DFT results

SrPd₂In₅ (#71)
functional: r²SCAN
stiffness coefficient c44: 30.3 GPa
stiffness coefficient c55: 26.8 GPa
stiffness coefficient c66: 35.4 GPa

Zr₃Pd₄ (#148)
functional: r²SCAN
stiffness coefficient c11: 194 GPa
stiffness coefficient c12: 141 GPa
stiffness coefficient c13: 126 GPa
stiffness coefficient c33: 230 GPa
stiffness coefficient c44: 32.0 GPa
stiffness coefficient c14: -1.9 GPa

Sr₂CaRh (#63)
functional: r²SCAN+rVV10
stiffness coefficient c11: 51.1 GPa
stiffness coefficient c12: 17.0 GPa
stiffness coefficient c13: 16.6 GPa
stiffness coefficient c22: 32.9 GPa
stiffness coefficient c23: 10.5 GPa
stiffness coefficient c33: 39.0 GPa

cubic Mg₂Si
functional: r²SCAN
stiffness coefficient c11: 128 GPa
stiffness coefficient c12: 23.3 GPa
stiffness coefficient c44: 50.3 GPa
experimental value: C11 121 GPa (single crystal, 298 K, adiabatic), C12 22 GPa, C44 46.4 GPa

RhPdZn4 (C2/m)
functional: r²SCAN
stiffness coefficient c11: 210 GPa
stiffness coefficient c12: 145 GPa
stiffness coefficient c13: 102 GPa
stiffness coefficient c22: 166 GPa
stiffness coefficient c23: 123 GPa
stiffness coefficient c33: 210 GPa

HfZrIr₂ (#63)
functional: r²SCAN
stiffness coefficient c44: 107 GPa
stiffness coefficient c55: 101 GPa
stiffness coefficient c66: 60.3 GPa

P-AuBr
functional: r²SCAN+rVV10
stiffness coefficient c11: 31.8 GPa
stiffness coefficient c12: 22.0 GPa
stiffness coefficient c13: 15.4 GPa
stiffness coefficient c33: 23.8 GPa
stiffness coefficient c44: 9.7 GPa
stiffness coefficient c66: 14.0 GPa

C10H7NS (P-1)
functional: r²SCAN+rVV10
stiffness coefficient c44: 6.3 GPa
stiffness coefficient c55: 5.6 GPa
stiffness coefficient c66: 5.0 GPa
stiffness coefficient c14: 0.4 GPa
stiffness coefficient c15: 0.0 GPa
stiffness coefficient c16: -1.1 GPa

VPd₆Cu₅ (#65)
functional: r²SCAN
stiffness coefficient c44: 97.1 GPa
stiffness coefficient c55: 102 GPa
stiffness coefficient c66: 56.9 GPa

Se (C2221)
functional: r²SCAN+rVV10
stiffness coefficient c11: 40.5 GPa
stiffness coefficient c12: 2.7 GPa
stiffness coefficient c13: -0.3 GPa
stiffness coefficient c22: 18.9 GPa
stiffness coefficient c23: 17.7 GPa
stiffness coefficient c33: 25.3 GPa

Ba3InGaSn2 (Imm2)
functional: r²SCAN
stiffness coefficient c11: 72.9 GPa
stiffness coefficient c12: 15.7 GPa
stiffness coefficient c13: 17.9 GPa
stiffness coefficient c22: 56.0 GPa
stiffness coefficient c23: 18.0 GPa
stiffness coefficient c33: 62.3 GPa

Cu₂InS₃ (#9)
functional: r²SCAN
stiffness coefficient c11: 121 GPa
stiffness coefficient c12: 59.6 GPa
stiffness coefficient c13: 53.9 GPa
stiffness coefficient c22: 120 GPa
stiffness coefficient c23: 55.6 GPa
stiffness coefficient c33: 126 GPa

Sr3In2Sn2 (Immm)
functional: r²SCAN
stiffness coefficient c11: 87.1 GPa
stiffness coefficient c12: 16.1 GPa
stiffness coefficient c13: 20.9 GPa
stiffness coefficient c22: 57.1 GPa
stiffness coefficient c23: 16.9 GPa
stiffness coefficient c33: 82.4 GPa

Zn3(AsO4)2 (C2/c)
functional: r²SCAN
stiffness coefficient c46: -10.5 GPa

Sr₃Ca₄Mg (#123)
functional: r²SCAN
stiffness coefficient c11: 26.8 GPa
stiffness coefficient c12: 9.2 GPa
stiffness coefficient c13: 13.6 GPa
stiffness coefficient c33: 20.7 GPa
stiffness coefficient c44: 13.6 GPa
stiffness coefficient c66: 8.9 GPa

Ca₃Mg₅Si₈O₂₄ (#1)
functional: r²SCAN
stiffness coefficient c24: -12.9 GPa
stiffness coefficient c25: -1.6 GPa
stiffness coefficient c26: 16.2 GPa
stiffness coefficient c34: -15.6 GPa
stiffness coefficient c35: -13.9 GPa
stiffness coefficient c36: 1.3 GPa

BaSrFe₄O₈ (#36)
functional: r²SCAN+U
stiffness coefficient c44: 36.0 GPa
stiffness coefficient c55: 30.8 GPa
stiffness coefficient c66: 33.0 GPa

C₁₀H₁₁BrClNO₃ (#4)
functional: r²SCAN+rVV10
stiffness coefficient c46: -1.3 GPa

CoPd₅P (#123)
functional: r²SCAN
stiffness coefficient c11: 250 GPa
stiffness coefficient c12: 167 GPa
stiffness coefficient c13: 129 GPa
stiffness coefficient c33: 263 GPa
stiffness coefficient c44: 59.9 GPa
stiffness coefficient c66: 103 GPa

Sc₅HfSb₆ (#12)
functional: r²SCAN+rVV10
stiffness coefficient c44: 63.2 GPa
stiffness coefficient c55: 62.5 GPa
stiffness coefficient c66: 47.0 GPa
stiffness coefficient c15: -22.1 GPa
stiffness coefficient c25: 22.7 GPa
stiffness coefficient c35: 0.3 GPa

C₆H₃CsN₂O₆ (#2)
functional: r²SCAN+rVV10
stiffness coefficient c45: -4.9 GPa
stiffness coefficient c46: -5.6 GPa
stiffness coefficient c56: 4.5 GPa

C4H18Cl6Hg3N2O2S2 (P-1)
functional: r²SCAN+rVV10
stiffness coefficient c45: -1.3 GPa
stiffness coefficient c46: -0.6 GPa
stiffness coefficient c56: -0.3 GPa

MgPdCuAl (#216)
functional: r²SCAN
stiffness coefficient c11: 156 GPa
stiffness coefficient c12: 104 GPa
stiffness coefficient c44: 79.4 GPa

HoCu₄Au (#216)
functional: r²SCAN
stiffness coefficient c11: 200 GPa
stiffness coefficient c12: 103 GPa
stiffness coefficient c44: 43.8 GPa